DFT results

- wurtzite-derived N3PZn2: r²SCAN isochoric molar heat capacity at 50 K 12.6 J/(mol K), isochoric molar heat capacity at 100 K 37.8 J/(mol K), isochoric molar heat capacity at 200 K 74.4 J/(mol K), isochoric molar heat capacity at 298 K 99.0 J/(mol K), isochoric molar heat capacity at 600 K 131.4 J/(mol K), isochoric molar heat capacity at 1000 K 142.2 J/(mol K)
- TeTi5 (Cmmm, No. 65), pressure: 8 GPa: PBEsol+DMFT Sommerfeld constant 25.038 mJ/(mol K²)
- Ni3Sn4 in which Ag and Sb respectively replace 2 of 9 Ni and 2 of 12 Sn atoms: r²SCAN volumetric change from elements to compound -10.4 %, ΔfH -0.153 eV/atom, formation energy relative to competing phases 0.042 eV/atom
- Ca2NiPd4As3 (P-4m2): r²SCAN energy above the hull (EAH) 107 meV atom⁻¹, cohesive energy of the solid 4.06 eV per atom, N(EF) 0.58 per eV per atom, Sommerfeld constant without mass enhancement 13.7 mJ/(mol K²), theoretical density 7.14 g/cm3
- Ga2MoNb2 (P4/mbm, No. 127), (100) face, 6.7 Å thin film: PBEsol+DMFT Sommerfeld constant 10.390 mJ/(mol K²)
- NiPdPt2S8 (P-1, No. 2): PBEsol+DMFT Sommerfeld constant 9.07 mJ/(mol K²)
- Fe2Ge4Y3 (C2/m, No. 12): r²SCAN energy above the hull (EAH) 40 meV atom⁻¹, cohesive energy of the solid 4.79 eV per atom, N(EF) 0.45 per eV per atom, Sommerfeld constant without mass enhancement 9.54 mJ/(mol K²), theoretical density 6.36 g/cm3
- Ba4FeIr2O10 (Cmc21, No. 36): r2SCAN+U energy above the hull (EAH) 0.0 meV atom⁻¹, N(EF) 0.23 per eV per atom, Sommerfeld constant without mass enhancement 9.2 mJ/(mol K²), theoretical density 7.53 g/cm3, formation enthalpy with spin-orbit coupling -2.188 eV per atom
- Mg14NiZn (Amm2, No. 38): r²SCAN energy above the hull (EAH) 70 meV atom⁻¹, cohesive energy of the solid 1.86 eV per atom, N(EF) 0.32 per eV per atom, Sommerfeld constant without mass enhancement 12.2 mJ/(mol K²), theoretical density 2.33 g/cm3
- amorphous La88Si12 oxynitride with 18% N: r2SCAN+rVV10 (remark: a learned potential made the glass) lattice vibrational entropy at room temperature 3.10 k_B per atom, zero-point energy 54.1 meV atom⁻¹
- RuZn13 (C2/m, No. 12): r²SCAN energy above the hull (EAH) 0.0 meV atom⁻¹, cohesive energy of the solid 1.91 eV per atom, N(EF) 0.22 per eV per atom, Sommerfeld constant without mass enhancement 7.4 mJ/(mol K²), theoretical density 7.85 g/cm3
- O6RuSrV (P3, No. 143): r²SCAN isochoric molar heat capacity at 50 K 29.7 J/(mol K), isochoric molar heat capacity at 100 K 72.0 J/(mol K), isochoric molar heat capacity at 200 K 134.1 J/(mol K), isochoric molar heat capacity at 298 K 169.2 J/(mol K), isochoric molar heat capacity at 600 K 207.0 J/(mol K), isochoric molar heat capacity at 1000 K 217.8 J/(mol K)
- Ta3W (P2/m, No. 10): r²SCAN energy above the hull (EAH) 28 meV atom⁻¹, cohesive energy of the solid 7.99 eV per atom, N(EF) 0.95 per eV per atom, Sommerfeld constant without mass enhancement 9.00 mJ/(mol K²), theoretical density 17.33 g/cm3, formation enthalpy with spin-orbit coupling -0.034 eV per atom
- perovskite IrO3Sr (Pnma, No. 62): r²SCAN specific heat (300 K) 0.322 J g⁻¹ K⁻¹, molar electronic heat capacity Ce 1.5 J/(mol K)
- Cu2NiPt (P4/mmm, No. 123): r²SCAN minimum optical phonon frequency ω_min at the Γ point (imaginary modes negative) 135.4 cm-1, direction-averaged CLTE at room temperature 11.48 ppm/K, Gruneisen gamma at room temperature 2.139, Cp at room temperature 98.96 J/(mol K), entropy (298.15 K) 134.88 J/(mol K)
- niobium arsenide (NbAs) (I41md, No. 109): r²SCAN 300 K volume 17.71 Å³ per atom, density ρ at room temperature 7.87 g/cm3, static bulk modulus 169 GPa, bulk modulus at 0 K 167 GPa, bulk modulus at room temperature 165 GPa, constant-pressure heat capacity at room temperature 46.4 J/(mol K); vs experiment: volume = 17.39 Å³/atom (diffraction), density = 7.93 g/cm³ (tetragonal), bulk modulus = 179.6 GPa (tetragonal, powder, 300 K, high-pressure XRD), heat capacity = 46.08 J/(mol K) (Weyl semimetal phase, single crystal, 300 K, thermal relaxation calorimetry)
- InPdSr (Pnma, No. 62): r²SCAN phonon contribution to the entropy (T = 50 K) 22.2 J/(mol K), phonon contribution to the entropy (T = 100 K) 58.8 J/(mol K), phonon contribution to the entropy (T = 200 K) 105.9 J/(mol K), phonon contribution to the entropy (T = 298 K) 135.0 J/(mol K), phonon contribution to the entropy (T = 600 K) 186.6 J/(mol K), phonon contribution to the entropy (T = 1000 K) 224.7 J/(mol K)
- Ni2PtTa2 (P4/mbm, No. 127): r²SCAN energy above the hull (EAH) 23 meV atom⁻¹, cohesive energy of the solid 6.63 eV per atom, N(EF) 0.58 per eV per atom, Sommerfeld constant without mass enhancement 6.90 mJ/(mol K²), theoretical density 15.71 g/cm3, formation enthalpy with spin-orbit coupling -0.457 eV per atom
- Ca2Ge3MgPt2 (Cm, No. 8): r²SCAN energy above the hull (EAH) 70 meV atom⁻¹, cohesive energy of the solid 4.38 eV per atom, N(EF) 0.33 per eV per atom, Sommerfeld constant without mass enhancement 6.24 mJ/(mol K²), theoretical density 7.61 g/cm3, formation enthalpy with spin-orbit coupling -0.759 eV per atom
- amorphous Fe45Al20Co20B15: r²SCAN (remark: a learned potential made the glass) lattice vibrational entropy at room temperature 2.95 k_B per atom, zero-point energy 49.1 meV atom⁻¹
- Mn3P6Pd20 (Fm-3m, No. 225): r²SCAN energy above the hull (EAH) 2 meV atom⁻¹, cohesive energy of the solid 4.38 eV per atom, N(EF) 0.29 per eV per atom, Sommerfeld constant without mass enhancement 20.0 mJ/(mol K²), theoretical density 9.53 g/cm3
- PtRh5 (P4/mmm, No. 123): PBEsol+DMFT Sommerfeld constant 23.568 mJ/(mol K²)
- SeTa2 (P4/nmm, No. 129): r²SCAN superconducting gap parameter Δ 1.5 meV, relative variation of the superconducting energy gap Δ 54 %, London magnetic penetration depth 100 nm, coherence length ξ 18 nm, phonon-enhanced Sommerfeld coefficient 12 mJ/(K² mol of formula units), total DOS at the Fermi level (both spins) 0.78 per eV per atom; vs experiment: Sommerfeld coefficient = 12.39 mJ/(mol K²) (from the low-temperature heat capacity, on a polycrystal)
- AgBr5Cs2Rb (Cmc21, No. 36): r2SCAN+rVV10 energy above the hull (EAH) 63 meV atom⁻¹, cohesive energy of the solid 2.89 eV per atom, N(EF) 0.25 per eV per atom, Sommerfeld constant without mass enhancement 5.22 mJ/(mol K²), theoretical density 4.34 g/cm3
- BPt2 (P21/c, No. 14): r²SCAN energy above the hull (EAH) 30 meV atom⁻¹, cohesive energy of the solid 6.11 eV per atom, N(EF) 0.26 per eV per atom, Sommerfeld constant without mass enhancement 1.86 mJ/(mol K²), theoretical density 17.13 g/cm3, formation enthalpy with spin-orbit coupling -0.223 eV per atom
- Al10Ir2Y (Cmcm, No. 63): r²SCAN energy above the hull (EAH) 4 meV atom⁻¹, cohesive energy of the solid 4.80 eV per atom, N(EF) 0.30 per eV per atom, Sommerfeld constant without mass enhancement 9.1 mJ/(mol K²), theoretical density 5.92 g/cm3, formation enthalpy with spin-orbit coupling -0.612 eV per atom
- AlRu4Ti3 (Fmmm, No. 69): PBEsol+DMFT Sommerfeld constant 6.872 mJ/(mol K²)
- Y2AuSi (P21/m): r²SCAN energy above the hull (EAH) 43 meV atom⁻¹, cohesive energy of the solid 4.97 eV per atom, N(EF) 0.75 per eV per atom, Sommerfeld constant without mass enhancement 7.08 mJ/(mol K²), theoretical density 7.15 g/cm3, formation enthalpy with spin-orbit coupling -0.909 eV per atom
- AgCd10La (I41/amd, No. 141), element: La: a learned potential, harmonic, on a structure that the potential relaxed and DFT didn't upper-to-lower edge frequency ratio of the lowest phonon band gap (machine-learning potential, 1 if no gap) 1, zero-point vibrational energy (ZPVE) from a machine-learning interatomic potential 17.7 meV atom⁻¹, vibrational entropy at 298 K by a learned potential 568 J/(mol K), average vibrational frequency of La from a machine-learning potential 77 cm-1
- L12 TaCo3 (Pm-3m), +1.5% uniaxial strain along [111]: PBEsol+DMFT Sommerfeld constant 11.668 mJ/(mol K²)
- ScTi (Pmma): PET-OMAD-S (machine-learned potential) direction-averaged CLTE at room temperature 6.314 ppm/K, Gruneisen gamma at room temperature 0.645, Cp at room temperature 47.22 J/(mol K), entropy (298.15 K) 64.68 J/(mol K)
- CrPuS3 (Pnma, No. 62): r²SCAN energy above the hull (EAH) 2 meV atom⁻¹, cohesive energy of the solid 4.72 eV per atom, N(EF) 0.08 per eV per atom, Sommerfeld constant without mass enhancement 0.90 mJ/(mol K²), theoretical density 6.98 g/cm3, formation enthalpy with spin-orbit coupling -1.586 eV per atom